Compound & Space group & Case & Method & Remark & Result & experiment \\
\hline
Cl$_4$OsSc$_4$ & #15 & - & DFT (r2SCAN) & - & mean Sc on-site force constant 129 N/m; mean Os on-site force constant 257 N/m; mean Cl on-site force constant 65 N/m & - \\
GeNi$_4$O$_8$Ti & #216 & T/K = 600 & r²SCAN+U & - & κ$_{ph}$ 12 W/(m·K); lattice thermal conductivity without isotope scattering 12 W/(m·K); lattice contribution to the thermal conductivity with 100 nm grains 7.1 W/(m·K); lattice thermal diffusivity α$_L$ 3.1 mm²/s; isochoric volumetric heat capacity 3.75 MJ/(m³ K); anharmonic phonon linewidth as a percentage of phonon frequency (weighted by heat capacity) 2.8 & - \\
Pt$_2$YZn$_5$ & #71 & - & DFT (r2SCAN) & - & 11 component of the elastic stiffness tensor in Voigt notation 110 GPa; 12 component of the elastic stiffness tensor in Voigt notation 79.1 GPa; 13 component of the elastic stiffness tensor in Voigt notation 96.4 GPa; 22 component of the elastic stiffness tensor in Voigt notation 135 GPa; 23 component of the elastic stiffness tensor in Voigt notation 91.8 GPa; 33 component of the elastic stiffness tensor in Voigt notation 177 GPa & - \\
BrO$_3$SeY & #62 & - & DFT (r2SCAN) & - & average partial charge on yttrium by Bader partitioning 2.28 e; average partial charge on selenium by Bader partitioning 2.13 e; average partial charge on bromine by Bader partitioning -0.74 e; average partial charge on oxygen by Bader partitioning -1.22 e & - \\
Pd3Au2Bi & P-3m1 & (10-10) surface & DFT (r2SCAN) & perhaps lowered by a distortion & specific surface energy 1.1 J/m2 & - \\
AgAuAl2O4 & P-6m2 & +3% uniaxial strain along [0001], other dimensions held & DFT (r2SCAN) & - & E$_{strain}$ 14.26 meV/atom; uniaxial tensile stress (negative in compression) 13.50 GPa & - \\
AlGa$_2$Pd$_2$ & #164 & - & DFT (r2SCAN) & - & high-frequency edge of the phonon DOS 327 cm-1; ⟨ω$_{ph}$⟩ 163 cm-1; θ$_D$ (from mean phonon frequency) 312 K; maximum phonon gap 71 cm-1; zero-point vibrational energy 30.2 meV/atom; isochoric specific heat capacity (298 K) 0.310 J/g·K & - \\
Ir$_9$VW$_2$ & #123 & - & DFT (r2SCAN) & - & 3d-projected local density of states at the Fermi level per eV per vanadium atom 1.57; 5d-projected local density of states at the Fermi level per eV per tungsten atom 0.63; 5d-projected local density of states at the Fermi level per eV per iridium atom 0.37 & - \\
AlF$_6$Sr & #225 & - & PET-MAD-S 1.6 (machine-learned potential) & - & frequency of the lowest Γ-point optical mode (negative values denote imaginary frequencies) -66.05 cm-1 & - \\
InO$_6$Sr$_2$Ta & #87 & Sr-site vacancy & r²SCAN with HSE06 band edges & The perfect crystal gains by a distortion that a defect or a carrier set off in another calculation, so it is probably unstable at 0 K, and these numbers are for the undistorted form & triple donor level (3+/2+) above E$_v$ 0.77 eV; triple donor level (3+/2+) below E$_c$ 5.13 eV; transition level (2+/-) above E$_v$ 0.88 eV; transition level (2+/-) below E$_c$ 5.02 eV; double acceptor level (-/2-) above E$_v$ 1.27 eV; double acceptor level (-/2-) below E$_c$ 4.63 eV & - \\
Br$_6$CrNaTl$_2$ & #14 & - & r²SCAN+U+rVV10 & - & V$_{zz}$(Cr) -0.122 ×10²¹ V/m²; Cr-site field-gradient asymmetry parameter 0.38; Cr quadrupolar coupling magnitude 0.442 MHz; frequency of the uppermost Cr NQR line 0.226 MHz & - \\
AlSnTi$_4$ & #12 & - & DFT (r2SCAN) & - & 44 component of the elastic stiffness tensor in Voigt notation 97.0 GPa; 55 component of the elastic stiffness tensor in Voigt notation 75.5 GPa; 66 component of the elastic stiffness tensor in Voigt notation 91.9 GPa; 15 component of the elastic stiffness tensor in Voigt notation -33.0 GPa; 25 component of the elastic stiffness tensor in Voigt notation -10.4 GPa; 35 component of the elastic stiffness tensor in Voigt notation 43.3 GPa & - \\
cesium sodium scandium chloride double perovskite & #225 & -2% (001) biaxial strain & DFT (r2SCAN) & - & atomic volume 28 Å³/atom & - \\
α-cesium chloride & - & - & optB88-vdW & - & elastic stiffness coefficient c$_{33}$ 39.1 GPa; elastic stiffness coefficient c$_{44}$ 10.6 GPa; elastic stiffness coefficient c$_{66}$ 10.6 GPa & C44 = 8 GPa (CsCl structure, single crystal, 298 K, adiabatic, ultrasonic) \\
ILaPt & #164 & - & r²SCAN+rVV10 & - & m$_e$* 3.00 mₑ & - \\
Li2Ti2Pt2GaAl & P-4m2 & - & DFT (r2SCAN) & - & calculated band gap 1.2 eV & - \\
Sr4Rh2CuZn & P-6m2 & - & r²SCAN+rVV10 & - & average partial charge on strontium by Bader partitioning 0.95 e; average partial charge on rhodium by Bader partitioning -1.45 e; average partial charge on copper by Bader partitioning -0.56 e; average partial charge on zinc by Bader partitioning -0.34 e & - \\
FeIO$_2$Sr & #12 & - & r²SCAN+U & - & b-axis hole effective mass 0.34 mₑ; hole effective mass along the a axis 11 mₑ & - \\
MgC2 & P42/mnm & - & rVV10 & - & frequency of the lowest Γ-point optical mode (negative values denote imaginary frequencies) -100.1 cm-1 & - \\
Ba2SCl2 & P-3m1 & - & DFT (LDA) & - & m$_e$* 0.59 mₑ & - \\
MgAl2S4 & Fd-3m & - & DFT (r2SCAN) & - & E$_{hull}$ 19 meV/atom; cohesive energy 4.34 eV atom⁻¹; crystallographic density D$_x$ 2.60 g cm⁻³ & - \\
beta-CuNa$_2$O$_7$P$_2$ & - & T/K = 300 & DFT (r2SCAN) & - & frequency at 50% cumulative lattice thermal conductivity for 100 nm grains 53 cm-1; frequency at 90% cumulative lattice thermal conductivity for 100 nm grains 236 cm-1 & - \\
N$_3$ZnZr$_4$ & #194 & neutral Zn-site vacancy, 48-site supercell & HISS & - & average DOS within approximately ±0.4 eV of the Fermi level 0.340 states/eV per atom & - \\
2H-silicon carbide & - & - & DFT (LDA) & - & atomic volume 10 Å³/atom & volume = 10.34 Å³/atom (diffraction) \\
AsNi$_2$Sn & #59 & - & DFT (r2SCAN) & - & B$_0$ 138 GPa & - \\
C$_8$H$_8$Cl$_2$Pt & #14 & - & r²SCAN+rVV10 & - & calculated band gap 2.7 eV & - \\
P63/mmc Os(0001) on P-3m1 Mg3Sb2(10-11), fit 2 & - & - & r²SCAN+rVV10 & this method failed a lab check: work of separation & ideal work of separation 2.10 J/m2 & - \\
GeO$_6$SbSc & #102 & Tb replacing Sc, growth conditions most conducive to defect formation & r²SCAN with HSE06 band edges & - & defect formation energy ΔH$_D$,q (q = 0, E$_F$ = E$_V$) 1.34 eV & - \\
FeTaZr & #74 & - & DFT (r2SCAN) & - & shear modulus of elasticity 63.0 GPa; E 166 GPa; Poisson's ratio σ 0.31; crystallographic density D$_x$ 10.4 g cm⁻³; bulk modulus under hydrostatic loading 147 GPa; A$_U$ 0.37 & - \\
CrF$_5$Mg & #71 & - & r²SCAN+U shifted to the HSE06 gap & - & static index of refraction (electronic only) 1.46; high-frequency dielectric constant 2.13; n(589 nm) 1.47; long-wavelength refractive-index anisotropy 0.015; birefringence Δn at 589 nm 0.016; Abbe number 72 & - \\
CuF$_6$FeTl & #5 & - & r²SCAN+U & - & V$_{zz}$(Tl) -6.27 ×10²¹ V/m²; Tl-site field-gradient asymmetry parameter 0.36; V$_{zz}$(Cu) -25.4 ×10²¹ V/m²; Cu-site field-gradient asymmetry parameter 0.07; Cu quadrupolar coupling magnitude 135 MHz; frequency of the uppermost Cu NQR line 67.7 MHz & - \\
As$_3$Ga$_6$P$_2$Sb & #8 & - & DFT (LDA) & doubtful: it includes the strain energy of another functional's geometry & formation energy -0.3 eV atom⁻¹ & - \\